rhombohedral Ca3SiO5 (R3m) / an estimate of Ce³⁺'s light (r²SCAN+U ΔSCF and a learned potential's force constants, scaled to measurement) / predicted energy of the 5d–4f luminescence of Ce³⁺: 2.50 eV
orthorhombic CaHf(PO4)2 (Pnma) / an estimate of Ce³⁺'s light (r²SCAN+U ΔSCF and a learned potential's force constants, scaled to measurement) / predicted energy of the 5d–4f luminescence of Ce³⁺: 3.50 eV
orthorhombic Ba2LuH3O2 (Cccm) / an estimate of Ce³⁺'s light (r²SCAN+U ΔSCF and a learned potential's force constants, scaled to measurement) / predicted energy of the 5d–4f luminescence of Ce³⁺: 1.78 eV
pyrochlore La2Hf2O7 (Fd-3m) / an estimate of Ce³⁺'s light (r²SCAN+U ΔSCF and a learned potential's force constants, scaled to measurement) / predicted energy of the 5d–4f luminescence of Ce³⁺: 3.27 eV